DFT results

When hcp Ru (P63/mmc) is calculated with PET-OMAD-S (machine-learned potential), the lowest optical phonon frequency at Γ (imaginary shown as negative) is 207.0 1/cm, the orientation-averaged linear thermal expansion coefficient α_L(300 K) is 5.767 ×10⁻⁶ K⁻¹, the basal-plane linear expansion coefficient α_⊥ at 300 K is 3.927 ×10⁻⁶ K⁻¹, the α_c at 300 K is 9.448 ×10⁻⁶ K⁻¹, the thermodynamic Grüneisen parameter γ_th at 300 K is 1.966 and the heat capacity C_p at 300 K is 23.18 J/(mol K). In experiments on it, the linear thermal expansion coefficient is 6.4 10⁻⁶/K (298 K), the linear thermal expansion coefficient is 6.7 10⁻⁶/K (hcp, in the basal plane, 300 K), the linear thermal expansion coefficient is 8.7 10⁻⁶/K (along c, 300 K) and the heat capacity is 24.1 J/(mol K) (293 K).
When La2O2Se (P-3m1) is calculated with PET-OMAD-S (machine-learned potential), the orientation-averaged linear thermal expansion coefficient α_L(300 K) is 11.35 ×10⁻⁶ K⁻¹, the thermodynamic Grüneisen parameter γ_th at 300 K is 1.436, the heat capacity C_p at 300 K is 115.90 J/(mol K) and the absolute entropy at 298.15 K is 159.10 J/(mol K).
When SnNiTm (Pnma) is calculated with r2SCAN, quasi-harmonic to first order, at constant pressure, with the electrons' part, if any, the C_P (r²SCAN, T = 300 K) is 74.7 J/(mol K).
We ran self-consistent phonons (a learned potential corrected by r2SCAN, on DFT's structure as the potential relaxed it when warm) on AuRb3Ge4 (Pmmn) and found that its static-limit frequency of the lowest-lying mode that doubles the unit cell, from SCPH at 300 K with a machine-learned potential corrected to the r2SCAN level is 14 1/cm, its static frequency of the lowest Γ-point optical phonon at 300 K from SCPH with an r2SCAN-corrected potential is 23 1/cm, its lowest static mode wavenumber in the superlattice at 300 K from SCPH using an r2SCAN-corrected machine-learned force field is 14 1/cm, its S_vib (300 K, SCPH, r2SCAN-corrected MLIP) is 382.4 J/(mol K), its vibrational free energy at 300 K from SCPH with an r2SCAN-corrected potential is -69.2 meV atom⁻¹ and its volume at 300 K from SCPH with an r2SCAN-corrected machine-learned potential is 34.09 A^3/atom. As measured, AuRb3Ge4 (Pmmn) has a volume of 32.68 Å³/atom (diffraction).
We ran harmonic phonons in HSE06 (as a correction to r2SCAN's) on chalcopyrite copper gallium disulfide (CuGaS2) (I-42d) (element: Cu) and found that its high-to-low edge ratio of the lowest-lying vibrational band gap with the HSE06 hybrid functional (1 for a gapless spectrum) is 1.22, its ZPE (HSE06) is 40.2 meV atom⁻¹, its vibrational entropy at 298 K (HSE06) is 118.0 J/(mol K), its heat capacity at 298 K in the harmonic approximation (HSE06) is 89.6 J/(mol K), its copper phonon band centre (HSE06 hybrid functional) is 113 1/cm and its Cu mean force constant ⟨F⟩ from HSE06 is 60 N/m. In experiments on it, the heat capacity is 89.2 J/(mol K) (single crystal).
When ScRbS2 (R-3m) is calculated with DFT-PBEsol, the lowest optical phonon frequency at Γ (imaginary shown as negative) is 87.86 1/cm, the orientation-averaged linear thermal expansion coefficient α_L(300 K) is 14.80 ×10⁻⁶ K⁻¹, the basal-plane linear expansion coefficient α_⊥ at 300 K is 13.53 ×10⁻⁶ K⁻¹, the α_c at 300 K is 17.35 ×10⁻⁶ K⁻¹, the thermodynamic Grüneisen parameter γ_th at 300 K is 1.413 and the heat capacity C_p at 300 K is 94.40 J/(mol K).
When RbZnSb (P63/mmc) (temperature: 300) is calculated with self-consistent phonons (a learned potential corrected by r2SCAN+rVV10, on DFT's structure as the potential relaxed it when warm), the lowest static mode wavenumber in the superlattice at 300 K from SCPH using an r2SCAN-corrected machine-learned force field is 24 1/cm, the static-limit frequency of the lowest-lying mode that doubles the unit cell, from SCPH at 300 K with a machine-learned potential corrected to the r2SCAN level is 24 1/cm, the static frequency of the lowest Γ-point optical phonon at 300 K from SCPH with an r2SCAN-corrected potential is 37 1/cm, the degree of anharmonicity at 300 K (SCPH, machine-learned potential corrected to r2SCAN+rVV10) is 0.23, the vibrational free energy at 300 K from SCPH with an r2SCAN-corrected potential is -63.3 meV atom⁻¹ and the S_vib (300 K, SCPH, r2SCAN-corrected MLIP) is 137.4 J/(mol K).
When Cd2TeSe (P-4m2) is calculated with DFT-PBEsol, the thermodynamic Grüneisen parameter γ_th at 300 K is 0.482, the heat capacity C_p at 300 K is 97.08 J/(mol K) and the absolute entropy at 298.15 K is 181.72 J/(mol K).
We ran r2SCAN, harmonic, at constant volume on LiBaAs (P-6m2) and found that its harmonic heat capacity at 298 K by r2SCAN is 69.0 J/(mol K).
We ran PET-OMAD, quasi-harmonic to first order, at constant pressure (on a structure that the potential relaxed and DFT didn't) on SrPtP2 (Cmcm) and found that its constant-pressure heat capacity at 300 K from a machine-learning potential is 91.6 J/(mol K).
When Al2SbP (P-4m2) is calculated with DFT-PBE, the orientation-averaged linear thermal expansion coefficient α_L(300 K) is 4.571 ×10⁻⁶ K⁻¹, the thermodynamic Grüneisen parameter γ_th at 300 K is 0.595, the heat capacity C_p at 300 K is 88.28 J/(mol K) and the absolute entropy at 298.15 K is 110.08 J/(mol K).
When rocksalt strontium sulphide (SrS) is calculated with PET-OMAD-S (machine-learned potential), the orientation-averaged linear thermal expansion coefficient α_L(300 K) is 14.32 ×10⁻⁶ K⁻¹, the thermodynamic Grüneisen parameter γ_th at 300 K is 1.500, the heat capacity C_p at 300 K is 48.26 J/(mol K) and the absolute entropy at 298.15 K is 68.90 J/(mol K). In experiments on it, the linear thermal expansion coefficient is 14 10⁻⁶/K (rock salt, 298 K), the heat capacity is 48.7 J/(mol K) (298 K) and the standard entropy is 71.1 J/(mol K) (298 K).
We ran PET-OMAD-S (machine-learned potential) on YLiSe2 (R-3m) and found that its absolute entropy at 298.15 K is 141.32 J/(mol K).
We ran PBEsol, quasi-harmonic to first order, at constant pressure, with the electrons' part, if any on GaNi (P213) and found that its C_p at 300 K (PBEsol) is 48.2 J/(mol K).
We ran a learned potential, quasi-harmonic to first order, at constant pressure, on a structure that the potential relaxed and DFT didn't on RhYB4 (Cmmm) and found that its constant-pressure heat capacity at 300 K from a machine-learning potential is 102.6 J/(mol K).
When Al3Cu (Pm-3m) is calculated with PET-OMAD-S (machine-learned potential), the lowest optical phonon frequency at Γ (imaginary shown as negative) is 100.6 1/cm, the orientation-averaged linear thermal expansion coefficient α_L(300 K) is 10.94 ×10⁻⁶ K⁻¹, the thermodynamic Grüneisen parameter γ_th at 300 K is 1.068, the heat capacity C_p at 300 K is 93.08 J/(mol K) and the absolute entropy at 298.15 K is 128.64 J/(mol K).
When OsBeGe (I4mm) (element: Ge) is calculated with a learned potential, harmonic, at constant volume, on a structure that the potential relaxed and DFT didn't, the harmonic vibrational heat capacity at T = 298 K using a machine-learning force field (MLFF) is 63.9 J/(mol K).
When cubic zirconium monocarbide (ZrC) is calculated with DFT-PBEsol, the orientation-averaged linear thermal expansion coefficient α_L(300 K) is 5.454 ×10⁻⁶ K⁻¹, the thermodynamic Grüneisen parameter γ_th at 300 K is 1.581, the heat capacity C_p at 300 K is 37.90 J/(mol K) and the absolute entropy at 298.15 K is 32.68 J/(mol K). In the lab, ZrC (Fm-3m) shows a linear thermal expansion coefficient of 6.6 10⁻⁶/K (polycrystal, 298 to 1273 K), a heat capacity of 37.9 J/(mol K) (298 K) and a standard entropy of 33.32 J/(mol K) (298 K).
We ran r2SCAN+rVV10, harmonic, at constant volume on CuKTe (P63/mmc) (element: Cu) and found that its harmonic heat capacity at 298 K by r2SCAN is 72.6 J/(mol K).
We ran a learned potential, harmonic, at constant volume, on a structure that the potential relaxed and DFT didn't on SrBaK2As2 (P-6m2) and found that its harmonic vibrational heat capacity at T = 298 K using a machine-learning force field (MLFF) is 146.4 J/(mol K).
When zincblende zinc(II) sulfide (ZnS) is calculated with PET-OMAD-S (machine-learned potential), the orientation-averaged linear thermal expansion coefficient α_L(300 K) is 6.286 ×10⁻⁶ K⁻¹, the thermodynamic Grüneisen parameter γ_th at 300 K is 0.736, the heat capacity C_p at 300 K is 45.22 J/(mol K) and the absolute entropy at 298.15 K is 58.80 J/(mol K). In the lab, it shows a linear thermal expansion coefficient of 6.6 10⁻⁶/K (zinc blende, 298 K), a Grüneisen parameter of -0.14 (zincblende, low-temperature limit, from thermal expansion), a heat capacity of 10.8 cal/(mol K) (sphalerite, 298 K) and a standard entropy of 58 J/(mol K) (cubic (α)).
We ran PET-OMAD-S (machine-learned potential) on Na3KO2 (Pn-3m) and found that its orientation-averaged linear thermal expansion coefficient α_L(300 K) is 27.60 ×10⁻⁶ K⁻¹, its thermodynamic Grüneisen parameter γ_th at 300 K is 1.528, its heat capacity C_p at 300 K is 143.10 J/(mol K) and its absolute entropy at 298.15 K is 182.82 J/(mol K).
When ZnK4AsP (R3m) is calculated with PET-OMAD-S (machine-learned potential), the orientation-averaged linear thermal expansion coefficient α_L(300 K) is 30.07 ×10⁻⁶ K⁻¹, the basal-plane linear expansion coefficient α_⊥ at 300 K is 40.96 ×10⁻⁶ K⁻¹, the α_c at 300 K is 8.278 ×10⁻⁶ K⁻¹, the thermodynamic Grüneisen parameter γ_th at 300 K is 1.288, the heat capacity C_p at 300 K is 174.37 J/(mol K) and the absolute entropy at 298.15 K is 307.02 J/(mol K).
We ran PBEsol, quasi-harmonic to first order, at constant pressure on Mg2Ge3O10H4 (P1) and found that its C_p at 300 K (PBEsol) is 283 J/(mol K).